Calculated properties

| crystal | symmetry | case | experiment | functional | remark | result |
|---|---|---|---|---|---|---|
| D022 tantalum trialuminide | #139 | - | - | r2SCAN | - | average DOS within approximately ±0.2 eV of the Fermi level 0.134 states/eV per atom; orientationally averaged unscreened plasma frequency 1.904 eV; intraband plasma frequency ωp (E ∥ ab) 1.875 eV; c-axis unscreened plasma energy 1.960 eV; ρ0λ averaged over transport directions 56.30 10⁻¹⁶ Ω m²; in-plane ρλ product 63.14 10⁻¹⁶ Ω m² |
| PtNi3GeSi3 | #6 | +2% [100] uniaxial strain | - | PBEsol | - | average DOS within approximately ±0.2 eV of the Fermi level 0.310 states/eV per atom; E(ε) − E(0) 2.196 meV atom⁻¹; uniaxial stress (tension positive) 2.553 GPa |
| Ta2WN3 | #174 | constrained to the Ta2NbN3 lattice | - | r2SCAN | - | average DOS within approximately ±0.2 eV of the Fermi level 0.368 states/eV per atom; orientationally averaged unscreened plasma frequency 4.213 eV; intraband plasma frequency ωp (E ∥ ab) 4.403 eV; c-axis unscreened plasma energy 3.806 eV; ρ0λ averaged over transport directions 13.82 10⁻¹⁶ Ω m²; in-plane ρλ product 12.32 10⁻¹⁶ Ω m² |
| CoNiCu | #44 | (010)-oriented surface, film 3.5 angstroms in thickness | - | PBEsol | - | average DOS within approximately ±0.2 eV of the Fermi level 1.288 states/eV per atom; degree of spin polarisation around EF -75.03 %; maximum spin magnetic moment on a single atom 1.789 μ_B |
| rock-salt scandium phosphide | - | - | - | r2SCAN | - | average DOS within approximately ±0.2 eV of the Fermi level 0.104 states/eV per atom; orientationally averaged unscreened plasma frequency 2.685 eV; ρ0λ averaged over transport directions 49.52 10⁻¹⁶ Ω m² |
| AuIn2 | Fm-3m | +1.6% biaxial strain in the (001) plane, other dimensions held | - | r2SCAN | - | average DOS within approximately ±0.2 eV of the Fermi level 0.341 states/eV per atom; average Fermi velocity 11.90 10⁵ m/s; E(ε) − E(0) 4.648 meV atom⁻¹; average in-plane normal stress (+ tensile, − compressive) 2.035 GPa |
| hcp zirconium | - | -1.2% [11-20] uniaxial strain | - | r2SCAN | - | average DOS within approximately ±0.2 eV of the Fermi level 0.854 states/eV per atom; orientationally averaged unscreened plasma frequency 4.032 eV; ρ0λ averaged over transport directions 14.49 10⁻¹⁶ Ω m²; E(ε) − E(0) 0.990 meV atom⁻¹; uniaxial stress (tension positive) -1.384 GPa |
| AuAgIn | #216 | - | - | PBE | - | average DOS within approximately ±0.2 eV of the Fermi level 0.389 states/eV per atom; average Fermi velocity 11.25 10⁵ m/s |
| β′-MgAg | - | - | C11 85 GPa, C12 56 GPa (B2, single crystal, 298 K) | PBEsol | - | average DOS within approximately ±0.2 eV of the Fermi level 0.280 states/eV per atom; average Fermi velocity 12.72 10⁵ m/s; GH 31.84 GPa; VRH Young's modulus 83.42 GPa; elastic constant C11 90.99 GPa; elastic constant C12 64.15 GPa |
| GePdSi | #129 | - | - | PBEsol | - | average DOS within approximately ±0.2 eV of the Fermi level 0.481 states/eV per atom; orientationally averaged unscreened plasma frequency 7.736 eV; intraband plasma frequency ωp (E ∥ ab) 7.630 eV; c-axis unscreened plasma energy 7.945 eV; ρ0λ averaged over transport directions 7.696 10⁻¹⁶ Ω m²; in-plane ρλ product 7.922 10⁻¹⁶ Ω m² |
| rock-salt InSb | Fm-3m | - | InSb (F-43m): shear modulus 22.1 GPa (isotropic average of measured elastic constants), Poisson's ratio 0.298 (isotropic average of measured elastic constants); InSb (zincblende, F-43m): Young's modulus 61.9 GPa (isotropic polycrystal average) | PBEsol | - | average DOS within approximately ±0.2 eV of the Fermi level 0.622 states/eV per atom; average Fermi velocity 10.19 10⁵ m/s; GH 13.03 GPa; VRH Young's modulus 36.31 GPa; energy relative to zinc blende 84.90 meV atom⁻¹; VRH Poisson's ratio 0.393 |
| YGaS2H2 | #25 | - | - | PBEsol | - | average DOS within approximately ±0.2 eV of the Fermi level 0.360 states/eV per atom |
| NaTl-type NaIn | - | - | - | AM05+SOC | - | average DOS within approximately ±0.2 eV of the Fermi level 0.244 states/eV per atom; average Fermi velocity 7.113 10⁵ m/s |
| rubidium (Rb) | #229 | - | - | PBE | - | average DOS within approximately ±0.2 eV of the Fermi level 0.892 states/eV per atom; average Fermi velocity 7.301 10⁵ m/s |
| gamma-titanium aluminide | - | P = 20 GPa | - | LDA | - | average DOS within approximately ±0.2 eV of the Fermi level 0.815 states/eV per atom; average Fermi velocity 4.064 10⁵ m/s |
| IrO2 | P42/mnm | +2.4% biaxial strain in the (001) plane | - | LDA | - | average DOS within approximately ±0.2 eV of the Fermi level 0.504 states/eV per atom; E(ε) − E(0) 18.09 meV atom⁻¹; average in-plane normal stress (+ tensile, − compressive) 11.20 GPa |
| NbSiAs | #129 | P = 6 GPa | - | r2SCAN | - | average DOS within approximately ±0.2 eV of the Fermi level 0.170 states/eV per atom; orientationally averaged unscreened plasma frequency 2.234 eV; intraband plasma frequency ωp (E ∥ ab) 2.302 eV; c-axis unscreened plasma energy 2.093 eV; ρ0λ averaged over transport directions 47.24 10⁻¹⁶ Ω m²; in-plane ρλ product 43.80 10⁻¹⁶ Ω m² |
| aluminum (Al) | - | -1% [110] uniaxial strain | unstrained Al (Fm-3m): plasma energy 12.5 eV (298 K, intraband Drude strength, optical), product of resistivity and mean free path 7.6 10⁻¹⁶ Ω m² (single crystal, by Fuchs' model, residual resistivity against thickness) | PBE | - | average DOS within approximately ±0.2 eV of the Fermi level 0.380 states/eV per atom; average Fermi velocity 14.91 10⁵ m/s; orientationally averaged unscreened plasma frequency 12.43 eV; ρ0λ averaged over transport directions 5.036 10⁻¹⁶ Ω m² |
| AgInBi | #44 | - | - | PBE | - | average DOS within approximately ±0.2 eV of the Fermi level 0.436 states/eV per atom; average Fermi velocity 9.291 10⁵ m/s |
| TiGa2 | #191 | - | - | PBE | - | average DOS within approximately ±0.2 eV of the Fermi level 0.856 states/eV per atom; average Fermi velocity 2.768 10⁵ m/s; maximum spin magnetic moment on a single atom 0.393 μ_B |
| AgCu2Sb | #187 | constrained to the InCu2Sb lattice | - | LDA (VWN) | - | average DOS within approximately ±0.2 eV of the Fermi level 0.480 states/eV per atom; average Fermi velocity 8.204 10⁵ m/s |
| Ti2Li | #139 | - | - | PBE+SOC | - | average DOS within approximately ±0.2 eV of the Fermi level 0.774 states/eV per atom; average Fermi velocity 3.045 10⁵ m/s |
| PbBi | #123 | (110)-oriented surface, film 9.8 angstroms in thickness | - | PBE | - | average DOS within approximately ±0.2 eV of the Fermi level 0.614 states/eV per atom |
| sudburyite (palladium antimonide) | #194 | - | - | PBE | - | average DOS within approximately ±0.2 eV of the Fermi level 0.476 states/eV per atom; average Fermi velocity 7.596 10⁵ m/s |
| NbTa2C3 | I4/mmm | - | - | r2SCAN | - | average DOS within approximately ±0.2 eV of the Fermi level 0.269 states/eV per atom; GH 235.3 GPa; VRH Young's modulus 570.1 GPa; elastic constant C11 636.4 GPa; elastic constant C12 240.2 GPa; elastic constant C13 119.4 GPa |
| Sm2CuS4 | #139 | - | - | PBEsol | - | average DOS within approximately ±0.2 eV of the Fermi level 2.506 states/eV per atom; degree of spin polarisation around EF 89.45 %; maximum spin magnetic moment on a single atom 5.258 μ_B |
| alpha-tin | #227 | +3% (001) biaxial strain | - | r2SCAN | - | average DOS within approximately ±0.2 eV of the Fermi level 0.050 states/eV per atom; E(ε) − E(0) 12.78 meV atom⁻¹; average in-plane normal stress (+ tensile, − compressive) 1.819 GPa |
| rock-salt ZrN | Fm-3m | +4.5% biaxial strain in the (110) plane, other dimensions held | - | PBEsol | - | average DOS within approximately ±0.2 eV of the Fermi level 0.353 states/eV per atom; average Fermi velocity 9.502 10⁵ m/s; E(ε) − E(0) 84.62 meV atom⁻¹; average in-plane normal stress (+ tensile, − compressive) 22.90 GPa |
| Ba2ZrTiSe6 | Pmm2 | at 1.5 GPa | - | PBE | doubtful: the k-mesh, or the interpolation on it, may be too coarse | average DOS within approximately ±0.2 eV of the Fermi level 0.116 states/eV per atom |
| VGeSi | #129 | - | - | WC | - | average DOS within approximately ±0.2 eV of the Fermi level 0.416 states/eV per atom |
| Ti | Fm-3m | - | Ti (P63/mmc): plasma energy 2.52 eV (Drude fit by eye to infrared optical constants) | PBEsol | - | average DOS within approximately ±0.2 eV of the Fermi level 1.654 states/eV per atom; average Fermi velocity 3.551 10⁵ m/s; orientationally averaged unscreened plasma frequency 6.029 eV; ρ0λ averaged over transport directions 5.262 10⁻¹⁶ Ω m²; structural energy difference ΔE relative to the hcp phase 56.55 meV atom⁻¹ |
| tantalum (Ta) | #229 | +0.5% (001) biaxial strain | unstrained Ta (Im-3m): plasma energy 7.2 eV (295 K, Drude fit), plasma energy 6.2 eV | PBEsol | - | average DOS within approximately ±0.2 eV of the Fermi level 1.313 states/eV per atom; average Fermi velocity 6.086 10⁵ m/s; orientationally averaged unscreened plasma frequency 9.044 eV; intraband plasma frequency ωp (E ∥ ab) 9.004 eV; c-axis unscreened plasma energy 9.123 eV; ρ0λ averaged over transport directions 4.157 10⁻¹⁶ Ω m² |